DFT results

CdCu2S2SiTe2 (C2) was studied in DFT-r2SCAN, where its refractive index with the optical electric field at polar angle 50° from the z-axis and azimuthal angle 180° from the x-axis equals 2.893, its refractive index for light polarized along the b axis equals 2.958 and its refractive index with the optical electric field at polar angle 40° from the z-axis and azimuthal angle 0° from the x-axis equals 3.018.
I4O12Pt (P-1) was studied in r2SCAN + SOC, where its SOC-corrected r2SCAN band gap equals 2.18 eV.
Within r2SCAN shifted to the HSE06 gap, In2Mo2O7(SeO3)2·H2O (C2/c) is found to have a long-wavelength limit of the optical refractive index n∞ of 1.97, an electronic dielectric constant of 3.86, a n(589 nm) of 2.02, a Δn(λ → ∞) of 0.120, a Δn at 589 nm of 0.124 and an Abbe number Vd of 26.
Within HISS, Ag2Ge4La3Rh2 (Immm) is found to have an electronic density of states near the Fermi level (within about 0.4 eV) of 0.403 states/eV per atom.
Ir2Si2Y (P4/nmm) (uniaxially strained by +2.4% along [001]) was studied in DFT (LDA), where its electronic density of states near the Fermi level (within about 0.2 eV) equals 0.544 states/eV per atom.
Au3Bi4Gd3 (I-43d) was studied in r2SCAN+rVV10, where its E_above_hull equals 0.0 meV/atom, its cohesive energy Ec equals 4.22 eV per atom, its D_calc equals 12.24 g/cm^3 and its spin-orbit-corrected formation energy per atom equals -0.746 eV per atom.
CrLi4O6Pt (C2) was studied in DFT-r2SCAN, where its effective valence band density of states (300 K) equals 1e+20 cm⁻³, its E(VB) − E(VB−1) in the spin channel of the valence-band maximum equals 0.13 eV and its energy separation between the spin-up and spin-down valence-band maxima equals 0.29 eV.
Within r2SCAN+rVV10, the polar orthorhombic hafnia-type HfO2 (100)/Ni (001) interface (remark: this method failed a lab check: a work of adhesion's change between two substrates) is found to have a work of separation W_sep of 1.78 J/m^2, a work of adhesion Wad (at most 2γ_metal) of 1.78 J/m^2 and a contact angle of 113 deg.
Within DFT-HSE06, RhBiSe (P213) (+1% biaxial strain in the (111) plane) is found to have a lattice constant a of 6.318 Å, a D_calc of 10.30 g/cm^3, a mean NN distance of 2.593 Å, a smallest first-neighbour distance of selenium of 2.542 Å, a longest Se–X distance (X = first-shell neighbor) of 2.739 Å and a strain perpendicular to the (111) plane of -0.786 %. When unstrained RhBiSe (P213) is measured, a = 6.283 Å. When unstrained RhBiSe (pyrite type, P213) is measured, the density is 10.47 g/cm³ (298 K, ordered, X-ray density).
Within DFT-r2SCAN, AsCaPd3 (Imma) is found to have a 400–700 nm absorption cross section per volume of a sphere in water in the small-particle limit of 19 μm²/μm³ and a 700–1350 nm absorption cross section per volume of a sphere in water in the small-particle limit of 5.6 μm²/μm³.
CuHPO3·2H2O (P21/c) was studied in r2SCAN+rVV10, where its copper electric field gradient (Vzz) equals -17.8 ×10²¹ V/m², its Cu quadrupolar asymmetry parameter ηQ equals 0.48, its magnitude of CQ(Cu) equals 94.7 MHz, its highest zero-field quadrupole resonance frequency of the Cu nuclei equals 49.1 MHz, its phosphorus electric field gradient (Vzz) equals -2.16 ×10²¹ V/m² and its P quadrupolar asymmetry parameter ηQ equals 0.33.
Within DFT-r2SCAN, the (11-3) surface plane of BeSe2Zn (Cm) (terminated by Se over ZnBeSe, from the bulk band edges) is found to have a valence band maximum below the vacuum level of 6.0 eV.
Within r2SCAN+rVV10, amorphous Si77C15H8 at 2.190 g/cm³ (remark: a learned potential made the glass; this method failed its lab check; its conductivities tend to be low) is found to have an Allen–Feldman thermal conductivity κAF at T = 100 K of 0.380 W/m·K, an Allen–Feldman thermal conductivity κAF at T = 150 K of 0.509 W/m·K, an Allen–Feldman thermal conductivity κAF at T = 200 K of 0.584 W/m·K, an Allen–Feldman thermal conductivity κAF at T = 250 K of 0.629 W/m·K, an Allen–Feldman thermal conductivity κAF at T = 400 K of 0.689 W/m·K and an Allen–Feldman thermal conductivity κAF at T = 500 K of 0.705 W/m·K.
Within DFT-r2SCAN, Ba2O6PuRb (P21/c) is found to have an unsigned on-site spin magnetic moment (Pu, w/ SOC) of 1.08 μB and a net spin magnetic moment including spin–orbit interaction of 0.97 μB per formula unit.
Within HSE06 + SOC, p-type carriers in NiPSc (Pnma) is found to have a maximum power factor divided by relaxation time at 300 K of 5.5 ×10¹⁰ W/(m K² s), a maximum power factor divided by relaxation time at 600 K of 8.4 ×10¹⁰ W/(m K² s) and a maximum power factor divided by relaxation time at 900 K of 14 ×10¹⁰ W/(m K² s).
Within r2SCAN+rVV10, the HfMo2 (111)/InSb (111)A interface is found to have a closest atomic contact across the interface of 2.79 Å.
Within AFQMC on the volume (with the RPA's size correction), Ba2O6SrW (C2/m) is found to have an AFQMC bulk modulus of 116.7 GPa, an AFQMC atomic volume of 15.69 A^3/atom and an AFQMC volume correction of -0.9 %.
Within DFT-r2SCAN, a neutral In antisite on the Au site in AuInNi2 (P4/mmm) (periodic cell with 32 atoms) is found to have a mean outward NN displacement Δr around the defect of 0.011 Å and a maximum host-atom displacement of 0.069 Å.
Within r2SCAN with HSE06 band edges, a substitutional Se impurity at the P site in Ag2P3 (C2/m) (Wyckoff position 8j (0.17, 0.38, 0.68)) is found to have an unpaired electron number in the q = +1 state of 0.00, an unpaired electron number in the q = 0 state of 1 and an unpaired electron number in the q = -1 state of 0.00.
amorphous Cu30Mg70 alloy was studied in DFT-r2SCAN (remark: a learned potential made the glass; this method failed its lab check), where its κe + κph at 300 K equals 11.4 W/m·K, its ke (T = 300 K) equals 10.8 W/m·K and its phononic thermal conductivity kph at 300 K equals 0.60 W/m·K.
Zn2InF8 (P-1) was studied in r2SCAN+rVV10, where its nearest-neighbour bond length d(Zn–F) equals 1.88 Å and its nearest-neighbour bond length d(In–F) equals 2.06 Å.
Zn3Ni2Mn4O12 (C2/c) was studied in r2SCAN+U, where its effective hole mass parallel to b equals 3.7 m_e and its hole effective mass along a equals 5.3 m_e.
Within r2SCAN+rVV10, Hg2NpO4 (P-1) is found to have a largest local moment of 0.98 μB, a μ_0M_s of 0.00 T and a min(E_non-FM) − EFM of -8 meV per magnetic atom.
nickel disulfide (P-3m1) was studied in HSE06+D3(BJ), where its electronic density of states near the Fermi level (within about 0.2 eV) equals 0.282 states/eV per atom and its mean Fermi speed equals 4.852 10⁵ m/s.